First-principles data

| Formula | Space group | Case | Theory | Remark | Volume [Å³ per atom] | experiment |
|---|---|---|---|---|---|---|
| Si2ZrTiO8 | Imm2 | - | DFT-r2SCAN | - | 10 | - |
| Mn2Au6Zn | No. 136 | - | DFT-r2SCAN | - | 17 | - |
| MoCr2Si | Ama2 | - | DFT-r2SCAN | - | 13 | - |
| Cs10CrO5(N3)5F | No. 1 | - | r2SCAN+rVV10 | - | 23 | - |
| B1 MgO | - | - | PET-MAD-S 1.6 (machine-learned potential) | - | 9 | volume 9.35 Å³/atom (300 K, diffraction) |
| C10H20MgO12 | P-1 | at 1.5 GPa | PET-OMat-S+D3(BJ) (machine-learned potential) | - | 8 | C10H20MgO12 (P-1) at ambient pressure: volume 8.84 Å³/atom (296 K, diffraction) |
| CrMoPd8 | No. 83 | - | r2SCAN+rVV10 | not the ground state | 15 | - |
| BiGaTeO6 | No. 149 | - | PET-OMAD-S+D3(BJ) (machine-learned potential) | - | 13 | - |
| CaZnBiH | No. 156 | - | PET-OMAD-S+D3(BJ) (machine-learned potential) | - | 19 | - |
| TaGe2 | P6222 | at 10 GPa | DFT-HSE06 | - | 15 | TaGe2 (P6222) at ambient pressure: volume 15.79 Å³/atom (diffraction) |
| NbOI2Br | No. 5 | - | r2SCAN+rVV10 | - | 30 | - |
| InGaS3 | No. 36 | +2.4% biaxial strain in the (010) plane | r2SCAN+D3(BJ) | - | 23 | - |